Computed values

[a learned potential, harmonic, on a structure that the potential relaxed and DFT didn't] Ca₂PbMoO₆ in R3: MLIP ratio of the top to the bottom of the first phonon gap (1 if gapless) = 1.1, MLIP zero-point energy E_ZPE = 60.7 meV per atom, S_vib (298 K, MLIP) = 221 J/(mol K)
[a learned potential, harmonic, on a structure that the potential relaxed and DFT didn't] Sr₄Ti₅P₂O₉ in P4/mmm: MLIP ratio of the top to the bottom of the first phonon gap (1 if gapless) = 1, MLIP zero-point energy E_ZPE = 56.1 meV per atom, S_vib (298 K, MLIP) = 444 J/(mol K)
[a learned potential, harmonic, on a structure that the potential relaxed and DFT didn't] Li2CaBeN2 in R-3m: MLIP ratio of the top to the bottom of the first phonon gap (1 if gapless) = 1.02, MLIP zero-point energy E_ZPE = 79.6 meV per atom, S_vib (298 K, MLIP) = 93.0 J/(mol K)
[PET-MAD, harmonic (on a structure that the potential relaxed and DFT didn't)] Zr2Cu in I4/mmm: MLIP ratio of the top to the bottom of the first phonon gap (1 if gapless) = 1, MLIP zero-point energy E_ZPE = 24.5 meV per atom, S_vib (298 K, MLIP) = 116.1 J/(mol K), MLIP harmonic CV(298 K) = 72.0 J/(mol K)
[a learned potential, harmonic, on a structure that the potential relaxed and DFT didn't] Lu7Y2Pd6Cu in P4mm, element: Y: MLIP ratio of the top to the bottom of the first phonon gap (1 if gapless) = 1, MLIP zero-point energy E_ZPE = 17.7 meV per atom, S_vib (298 K, MLIP) = 734 J/(mol K), Y-projected average phonon frequency ⟨ω⟩ (ML potential) = 112 cm^-1, single-axis rms vibrational amplitude of yttrium at 298 K with a machine learning interatomic potential = 0.099 angstrom
[a learned potential, harmonic, on a structure that the potential relaxed and DFT didn't] potassium iodate (KIO3) in P2₁2₁2₁: MLIP ratio of the top to the bottom of the first phonon gap (1 if gapless) = 1.46, MLIP zero-point energy E_ZPE = 55.4 meV per atom, S_vib (298 K, MLIP) = 143.5 J/(mol K); vs observed: KIO3 (P1): standard entropy = 152 J/(mol K) (298 K)
[a learned potential, harmonic, on a structure that the potential relaxed and DFT didn't] ZrOsH₆ in R3̄m, element: H: MLIP ratio of the top to the bottom of the first phonon gap (1 if gapless) = 1.03, MLIP zero-point energy E_ZPE = 163.6 meV per atom, S_vib (298 K, MLIP) = 99.2 J/(mol K), H-projected average phonon frequency ⟨ω⟩ (ML potential) = 1130 cm^-1, single-axis rms vibrational amplitude of hydrogen at 298 K with a machine learning interatomic potential = 0.170 angstrom
[PET-OMat, harmonic (on a structure that the potential relaxed and DFT didn't)] layered perovskite potassium tetrafluoronickelate(II) (K2NiF4), element: Ni: MLIP ratio of the top to the bottom of the first phonon gap (1 if gapless) = 1, MLIP zero-point energy E_ZPE = 37.6 meV per atom, S_vib (298 K, MLIP) = 211.4 J/(mol K), MLIP harmonic CV(298 K) = 158.9 J/(mol K), Ni-projected average phonon frequency ⟨ω⟩ (ML potential) = 224 cm^-1, single-axis rms vibrational amplitude of nickel at 298 K with a machine learning interatomic potential = 0.084 angstrom
[a learned potential, harmonic, on a structure that the potential relaxed and DFT didn't] PbGeBr2Cl2 in P1: MLIP ratio of the top to the bottom of the first phonon gap (1 if gapless) = 1.06, MLIP zero-point energy E_ZPE = 20.4 meV per atom, S_vib (298 K, MLIP) = 275.4 J/(mol K)
[a learned potential, harmonic, on a structure that the potential relaxed and DFT didn't] HfRuSn in P6̄2m, element: Sn: MLIP ratio of the top to the bottom of the first phonon gap (1 if gapless) = 1, MLIP zero-point energy E_ZPE = 26.9 meV per atom, S_vib (298 K, MLIP) = 108.6 J/(mol K), Sn-projected average phonon frequency ⟨ω⟩ (ML potential) = 156 cm^-1, single-axis rms vibrational amplitude of tin at 298 K with a machine learning interatomic potential = 0.066 angstrom
[PET-MAD, harmonic (on a structure that the potential relaxed and DFT didn't)] TaW₂H₈ in P4/mmm, element: H: MLIP ratio of the top to the bottom of the first phonon gap (1 if gapless) = 3.95, MLIP zero-point energy E_ZPE = 175.7 meV per atom, S_vib (298 K, MLIP) = 116 J/(mol K), MLIP harmonic CV(298 K) = 92 J/(mol K), H-projected average phonon frequency ⟨ω⟩ (ML potential) = 1245 cm^-1, single-axis rms vibrational amplitude of hydrogen at 298 K with a machine learning interatomic potential = 0.126 angstrom
[a learned potential, harmonic, on a structure that the potential relaxed and DFT didn't] SrPtSb-type BaPtAs: MLIP ratio of the top to the bottom of the first phonon gap (1 if gapless) = 1.51, MLIP zero-point energy E_ZPE = 19.9 meV per atom, S_vib (298 K, MLIP) = 134.7 J/(mol K)
[a learned potential, harmonic, on a structure that the potential relaxed and DFT didn't] chalcopyrite-type LiPN₂: MLIP ratio of the top to the bottom of the first phonon gap (1 if gapless) = 1.1, MLIP zero-point energy E_ZPE = 109.4 meV per atom, S_vib (298 K, MLIP) = 38.4 J/(mol K)
[a learned potential, harmonic, on a structure that the potential relaxed and DFT didn't] Cs2CN2HCl in Pnma: MLIP ratio of the top to the bottom of the first phonon gap (1 if gapless) = 2.22, MLIP zero-point energy E_ZPE = 95.8 meV per atom, S_vib (298 K, MLIP) = 238.0 J/(mol K)
[a learned potential, harmonic, on a structure that the potential relaxed and DFT didn't] GdAlWO₆ in P3̄1c: MLIP ratio of the top to the bottom of the first phonon gap (1 if gapless) = 1.09, MLIP zero-point energy E_ZPE = 73.7 meV per atom, S_vib (298 K, MLIP) = 163.8 J/(mol K)
[PET-OMAD, harmonic, on a structure that the potential relaxed and DFT didn't] Y₂ReTc₃ in P6₃/mmc: MLIP ratio of the top to the bottom of the first phonon gap (1 if gapless) = 1, MLIP zero-point energy E_ZPE = 27.3 meV per atom, S_vib (298 K, MLIP) = 214.2 J/(mol K)
[a learned potential, harmonic, on a structure that the potential relaxed and DFT didn't] RbNi₄O₈ in C2/m, element: Ni: MLIP ratio of the top to the bottom of the first phonon gap (1 if gapless) = 1, MLIP zero-point energy E_ZPE = 77.3 meV per atom, S_vib (298 K, MLIP) = 216 J/(mol K), Ni-projected average phonon frequency ⟨ω⟩ (ML potential) = 357 cm^-1, single-axis rms vibrational amplitude of nickel at 298 K with a machine learning interatomic potential = 0.073 angstrom
[a learned potential, harmonic, on a structure that the potential relaxed and DFT didn't] LiScZn₆ in Fm3̄m: MLIP ratio of the top to the bottom of the first phonon gap (1 if gapless) = 1.56, MLIP zero-point energy E_ZPE = 26.2 meV per atom, S_vib (298 K, MLIP) = 311.2 J/(mol K)
[a learned potential, harmonic, on a structure that the potential relaxed and DFT didn't] Lu4Pd3 in I4/mmm: MLIP ratio of the top to the bottom of the first phonon gap (1 if gapless) = 1, MLIP zero-point energy E_ZPE = 16.6 meV per atom, S_vib (298 K, MLIP) = 331.8 J/(mol K)
[a learned potential, harmonic, on a structure that the potential relaxed and DFT didn't] KNaSn₂O₃ in R32: MLIP ratio of the top to the bottom of the first phonon gap (1 if gapless) = 1.43, MLIP zero-point energy E_ZPE = 45.1 meV per atom, S_vib (298 K, MLIP) = 206.5 J/(mol K)
[a learned potential, harmonic, on a structure that the potential relaxed and DFT didn't] Ag3SbS4 in R3c: MLIP ratio of the top to the bottom of the first phonon gap (1 if gapless) = 1.16, MLIP zero-point energy E_ZPE = 31.6 meV per atom, S_vib (298 K, MLIP) = 312.0 J/(mol K)
[a learned potential, harmonic, on a structure that the potential relaxed and DFT didn't] Hf₂Ta₃Re in R3̄m: MLIP ratio of the top to the bottom of the first phonon gap (1 if gapless) = 1, MLIP zero-point energy E_ZPE = 23.8 meV per atom, S_vib (298 K, MLIP) = 232.2 J/(mol K)
[PET-OMat, harmonic (on a structure that the potential relaxed and DFT didn't)] Ba₂TaMoO₆ in Fm3̄m, element: Mo: MLIP ratio of the top to the bottom of the first phonon gap (1 if gapless) = 1.26, MLIP zero-point energy E_ZPE = 54.0 meV per atom, S_vib (298 K, MLIP) = 247 J/(mol K), MLIP harmonic CV(298 K) = 206 J/(mol K), Mo-projected average phonon frequency ⟨ω⟩ (ML potential) = 224 cm^-1, single-axis rms vibrational amplitude of molybdenum at 298 K with a machine learning interatomic potential = 0.051 angstrom
[a learned potential, harmonic, on a structure that the potential relaxed and DFT didn't] BaNb₂Si₃O₁₂ in P2₁3: MLIP ratio of the top to the bottom of the first phonon gap (1 if gapless) = 1.02, MLIP zero-point energy E_ZPE = 85.1 meV per atom, S_vib (298 K, MLIP) = 319 J/(mol K)
[a learned potential, harmonic, on a structure that the potential relaxed and DFT didn't] TlCuS in P4/nmm, element: Cu: MLIP ratio of the top to the bottom of the first phonon gap (1 if gapless) = 1.19, MLIP zero-point energy E_ZPE = 21.5 meV per atom, S_vib (298 K, MLIP) = 138.9 J/(mol K), Cu-projected average phonon frequency ⟨ω⟩ (ML potential) = 95 cm^-1, single-axis rms vibrational amplitude of copper at 298 K with a machine learning interatomic potential = 0.157 angstrom; vs observed: standard entropy = 132.4 J/(mol K) (298 K, EMF of cells with a Cu+ solid electrolyte)
[a learned potential, harmonic, on a structure that the potential relaxed and DFT didn't] Li₂LuGa in Fm3̄m, element: Lu: MLIP ratio of the top to the bottom of the first phonon gap (1 if gapless) = 1.32, MLIP zero-point energy E_ZPE = 44.5 meV per atom, S_vib (298 K, MLIP) = 122.0 J/(mol K), Lu-projected average phonon frequency ⟨ω⟩ (ML potential) = 69 cm^-1, single-axis rms vibrational amplitude of lutetium at 298 K with a machine learning interatomic potential = 0.122 angstrom
[a learned potential, harmonic, on a structure that the potential relaxed and DFT didn't] TeSeO₄ in P2₁: MLIP ratio of the top to the bottom of the first phonon gap (1 if gapless) = 1.02, MLIP zero-point energy E_ZPE = 65.1 meV per atom, S_vib (298 K, MLIP) = 136.2 J/(mol K)
[a learned potential, harmonic, on a structure that the potential relaxed and DFT didn't] Tl5Tm2Bi3Te10 in Cmcm, element: Tl: MLIP ratio of the top to the bottom of the first phonon gap (1 if gapless) = 1, MLIP zero-point energy E_ZPE = 13.5 meV per atom, S_vib (298 K, MLIP) = 1090 J/(mol K), Tl-projected average phonon frequency ⟨ω⟩ (ML potential) = 39 cm^-1, single-axis rms vibrational amplitude of thallium at 298 K with a machine learning interatomic potential = 0.174 angstrom
[a learned potential, harmonic, on a structure that the potential relaxed and DFT didn't] NdC₄SeI in Pm: MLIP ratio of the top to the bottom of the first phonon gap (1 if gapless) = 1, MLIP zero-point energy E_ZPE = 108.7 meV per atom, S_vib (298 K, MLIP) = 162.4 J/(mol K)
[a learned potential, harmonic, on a structure that the potential relaxed and DFT didn't] Ir₂AlGe₂ in P3̄m1, element: Ge: MLIP ratio of the top to the bottom of the first phonon gap (1 if gapless) = 1.27, MLIP zero-point energy E_ZPE = 31.7 meV per atom, S_vib (298 K, MLIP) = 170.0 J/(mol K), Ge-projected average phonon frequency ⟨ω⟩ (ML potential) = 171 cm^-1, single-axis rms vibrational amplitude of germanium at 298 K with a machine learning interatomic potential = 0.081 angstrom
[PET-OMAD, harmonic (on a structure that the potential relaxed and DFT didn't)] Rb₄CdP₂ in R3̄m, element: Rb: MLIP ratio of the top to the bottom of the first phonon gap (1 if gapless) = 1.21, MLIP zero-point energy E_ZPE = 18.6 meV per atom, S_vib (298 K, MLIP) = 346.5 J/(mol K), MLIP harmonic CV(298 K) = 169.4 J/(mol K), Rb-projected average phonon frequency ⟨ω⟩ (ML potential) = 62 cm^-1, single-axis rms vibrational amplitude of rubidium at 298 K with a machine learning interatomic potential = 0.192 angstrom
[PET-OMAD, harmonic (on a structure that the potential relaxed and DFT didn't)] RhCuH₂ in P4/mmm, element: H: MLIP ratio of the top to the bottom of the first phonon gap (1 if gapless) = 1.32, MLIP zero-point energy E_ZPE = 79.1 meV per atom, S_vib (298 K, MLIP) = 80.0 J/(mol K), MLIP harmonic CV(298 K) = 70.0 J/(mol K), H-projected average phonon frequency ⟨ω⟩ (ML potential) = 693 cm^-1, single-axis rms vibrational amplitude of hydrogen at 298 K with a machine learning interatomic potential = 0.187 angstrom